DFT results

Cd2Ga2S5 in P-3m1, on the lattice of Mg2Ga2S5 / r2SCAN+D3(BJ) (remark: without LO-TO splitting) / top optical phonon 478 cm⁻¹
Mn13Co2 intermetallic in C2/m, monoclinic / PET-OMat-S (machine-learned potential) (remark: without LO-TO splitting) / top optical phonon 261 cm⁻¹
ScBa2O3F in I4mm, tetragonal / DFT (r2SCAN) (remark: without LO-TO splitting) / top optical phonon 500 cm⁻¹
CdAg6Al in P-6m2 / MACE-MPA-0 (machine-learned potential) (remark: without LO-TO splitting) / top optical phonon 176 cm⁻¹
Sr2IrH5 (strontium iridium hydride) in I4mm, tetragonal, +3.6% uniaxial strain along [001], other dimensions held / DFT-PBEsol (remark: without LO-TO splitting) / top optical phonon 1948 cm⁻¹
BiSbTe2I2 in Pm, monoclinic / MACE-MPA-0+D3(BJ) (machine-learned potential) (remark: without LO-TO splitting) / top optical phonon 170 cm⁻¹
In3ZnSbTe4 in P1, triclinic, on the lattice of ZnIn3AsTe4 / DFT (r2SCAN) (remark: without LO-TO splitting) / top optical phonon 196 cm⁻¹
Ni5SiP in P4/mmm / PET-OMat-S (machine-learned potential) (remark: without LO-TO splitting) / top optical phonon 394 cm⁻¹
Ca2SiB2O7 in P-421m / r2SCANh (remark: without LO-TO splitting) / top optical phonon 1227 cm⁻¹
Fe2ZrO5 (iron zirconium oxide) in Cmcm, orthorhombic / r2SCAN+U (remark: without LO-TO splitting) / top optical phonon 755 cm⁻¹
Na2Mn3Cl8 in R-3m / r2SCAN+U (remark: without LO-TO splitting) / top optical phonon 249 cm⁻¹
TiP2O6F2 in P-3 / DFT (LDA) (remark: without LO-TO splitting) / top optical phonon 1112 cm⁻¹
FeGa2Te4 (iron gallium telluride) in P-42m, tetragonal / PET-OMat-S (machine-learned potential) (remark: not the ground state; without LO-TO splitting) / top optical phonon 207 cm⁻¹
monoclinic calcium pyroniobate / DFT (r2SCAN) (remark: without LO-TO splitting) / top optical phonon 874 cm⁻¹
C7H10O5 in P1, triclinic, at 4 GPa / MACE-MPA-0+D3(BJ) (machine-learned potential) (remark: doubtful: it relaxed to a cell whose proportions differ from the given one's by over 8%; without LO-TO splitting) / top optical phonon 3086 cm⁻¹
zinc orthotitanate in Imma, orthorhombic / DFT-PBEsol (remark: without LO-TO splitting) / top optical phonon 672 cm⁻¹ [observed: Zn2TiO4 (alloy, Fd-3m): highest zone-centre phonon 721 cm⁻¹ (295 K, polarized Raman)]
CrScAsO6 in P42nm, tetragonal / r2SCAN+U (remark: has imaginary modes; without LO-TO splitting) / top optical phonon 821 cm⁻¹
rock-salt titanium carbide, +1.5% uniaxial strain along [001], other dimensions held / HSE03 (remark: without LO-TO splitting) / top optical phonon 527 cm⁻¹
AlB2 in P6/mmm / DFT (r2SCAN) (remark: without LO-TO splitting) / top optical phonon 1003 cm⁻¹ [observed: highest zone-centre phonon 980 cm⁻¹ (hexagonal AlB2-type, Raman scattering)]
SrCdAgSn2 intermetallic in I-4m2, tetragonal / DFT-PBEsol (remark: without LO-TO splitting) / top optical phonon 182 cm⁻¹
Sr2InGaS5 (strontium indium gallium sulfide) in Cmc21, orthorhombic / DFT (r2SCAN) (remark: without LO-TO splitting) / top optical phonon 399 cm⁻¹
ilmenite-type zinc metatitanate in R-3, rhombohedral, +2.25% uniaxial strain along [0001] / r2SCAN+D3(BJ)-ATM (remark: without LO-TO splitting) / top optical phonon 706 cm⁻¹
MnSiO3 in P21/c / r2SCAN+U (remark: without LO-TO splitting) / top optical phonon 1102 cm⁻¹
TiLa2N2Se2 in I4/mmm, tetragonal / DFT-PBEsol (remark: without LO-TO splitting) / top optical phonon 452 cm⁻¹
Hf7Ir intermetallic in I4/mmm, tetragonal / DFT (r2SCAN) (remark: without LO-TO splitting) / top optical phonon 168 cm⁻¹
La2SrSe2F4 in I4/mmm, tetragonal, on the lattice of SrLa2S2F4 / SevenNet-0+D3(BJ) (machine-learned potential) (remark: without LO-TO splitting) / top optical phonon 366 cm⁻¹
Co2NiGe2 (cobalt nickel germanide) in R3m, rhombohedral, -0.8% uniaxial strain along [11-20] / DFT (r2SCAN) (remark: without LO-TO splitting) / top optical phonon 283 cm⁻¹
Na2CuP in Cmcm / DFT (r2SCAN) (remark: without LO-TO splitting) / top optical phonon 375 cm⁻¹
MgFeC2O6 in P-1, triclinic / r2SCAN+U (remark: without LO-TO splitting) / top optical phonon 1445 cm⁻¹
vacancy-ordered double perovskite rubidium hexachlorostannate / DFT (LDA) (remark: without LO-TO splitting) / top optical phonon 316 cm⁻¹ [observed: highest zone-centre phonon 318.2 cm⁻¹ (single crystal, 295 K, Raman)]
BaMg2Au intermetallic in R3m, rhombohedral / DFT-PBEsol (remark: without LO-TO splitting) / top optical phonon 275 cm⁻¹
příbramite (copper antimony diselenide) / r2SCAN+rVV10 (remark: without LO-TO splitting) / top optical phonon 224 cm⁻¹ [observed: CuSbSe2 (Pnma): highest zone-centre phonon 223.1 cm⁻¹ (film, far-infrared FTIR)]